Simulation summary

- LiNa2I3 (space group Immm, No. 71): r²SCAN+rVV10 Li quadrupolar coupling constant C_Q (absolute value) 0.017 MHz, position of the highest-frequency peak in the lithium NQR spectrum 0.009 MHz
- Al2In2CaBaTe8 (space group P422, No. 89): GGA-PBEsol longitudinal wave velocity of the polycrystalline aggregate 2.935 km s⁻¹, transverse sound velocity v_t of the polycrystalline aggregate 1.677 km s⁻¹, Debye characteristic temperature from elastic data 171.4 K
- CoZrScSi2 (space group C2/m, No. 12): r²SCAN magnetization M 0.10 μ_B/atom
- AuPdBa2 (space group Fm-3m, No. 225): r²SCAN CIELAB lightness 75, redness (a*) 0.00, color parameter b* -4, C* 4
- HfZnN2 (space group P3m1, No. 156), at 15 GPa: GGA-PBEsol volume per atom 11.2 Å3/atom
- Zn2Pd3La (space group P6/mmm, No. 191): r²SCAN mean Bader charge on lanthanum atoms 1.61 e, mean Bader charge on palladium atoms -0.66 e, mean Bader charge on zinc atoms 0.18 e
- Sc3Se (space group I-4): r²SCAN Drude plasma frequency 1.59 eV, square root of the mean-square Fermi velocity 1.56 ×10⁵ m/s, ρ_0 × λ 31.9 ×10⁻¹⁶ Ω m², ω_p,min 1.17 eV, highest plasma frequency ω_p in any direction 2.20 eV, figure of merit ρλ along the optimal transport axis 17.4 ×10⁻¹⁶ Ω m²
- cubic pyrochlore AgSbO3: r²SCAN volume per atom 13.6 Å3/atom [measured: volume 13.44 Å³/atom (298 K, diffraction)]
- SnHfSb (space group P4/nmm, No. 129): r²SCAN Hf 5d partial density of states at the Fermi level per eV per Hf atom 0.57, Sn 5s partial density of states at the Fermi level per eV per Sn atom 0.030, Sn 5p partial density of states at the Fermi level per eV per Sn atom 0.20, Sb 5s partial density of states at the Fermi level per eV per Sb atom 0.017, Sb 5p partial density of states at the Fermi level per eV per Sb atom 0.30
- V2MgO2F8 (space group C2/m, No. 12): r²SCAN+rVV10 C11 57.7 GPa, C12 13.6 GPa, C13 12.0 GPa, C22 103 GPa, C23 12.8 GPa, C33 28.2 GPa
- Rh2AuS4 (space group Fd-3m, No. 227): r²SCAN V_zz(Au) 0.00 ×10²¹ V/m², V_zz(Rh) -3.96 ×10²¹ V/m², EFG asymmetry (Rh) 0.00, V_zz(S) 2.65 ×10²¹ V/m², EFG asymmetry (S) 0.00, S quadrupolar coupling constant C_Q (absolute value) 4.44 MHz
- ZrCu2Ba2S5 (space group C2/m, No. 12): r²SCAN compression modulus 60 GPa
- Hf2TaIn (space group P4/mmm): r²SCAN average volume of hafnium atoms by Bader partitioning 17.4 Å^3, average volume of tantalum atoms by Bader partitioning 23.1 Å^3, average volume of indium atoms by Bader partitioning 25.4 Å^3
- Rh6FeMg5 (space group Immm, No. 71): r²SCAN volume per atom 14.4 Å3/atom
- Ru2CaCP(1 0 0) (space group Cmcm, No. 63), 3.8 Å film: r²SCAN γ_surf 1.65 J/m²
- γ-Y2Si2O7 (space group P2_1/c, No. 14), V_O, site 2a at 0 0 0, in the growth that favours it most: r²SCAN with HSE06 band edges (remark: further charges may be stable) defect formation energy at mid-gap 0.50 eV
- FeAlSr6O2 (space group Fm-3m, No. 225), -0.5% uniaxial strain along [111]: MACE-MPA-0 (machine-learned potential) lowest zone-centre optic mode frequency (negative when imaginary) -33.10 cm-1
- film of crystalline Zr3TiN4 on a-ZrO2: r²SCAN with HSE06 band edges (remark: a learned potential made the glass; doubtful) Schottky barrier height for holes 4.273 eV
- Pt3La3Ge (space group P-1, No. 2): mBEEF average DOS within approximately ±0.4 eV of the Fermi level 0.717 states/eV per atom
- Au2SrTe2 (space group P-3m1, No. 164): r²SCAN+rVV10 mean Bader charge on strontium atoms 1.48 e, mean Bader charge on gold atoms -0.47 e, mean Bader charge on tellurium atoms -0.28 e
- ZnHgCd2S4 (space group Pm, No. 6), -3% biaxial strain in the (001) plane: GGA-PBEsol electron effective mass 0.10 m_e
- Bi2Se2Te(0 1 0) (space group Immm, No. 71), 8.7 Å film: HISS+SOC surface IP 5.74 eV
- AuCu3-type In3Y (space group Pm-3m, No. 221): r²SCAN small-sphere absorption in water over the 400–700 nm range 13 μm²/μm³, small-sphere absorption in water over the 700–1350 nm range 3.5 μm²/μm³
- RuAg2F6 (space group P4_2/mnm, No. 136): r²SCAN shifted to the HSE06 gap calculated absorption onset relative to the band gap 0.88 eV, E_onset (direct absorption, α = 10/μm) 3.19 eV, absorption coefficient at 589 nm from direct transitions 0.00 per μm, ideal solar cell efficiency for a 0.5 μm thick absorber with direct absorption only 4.3 %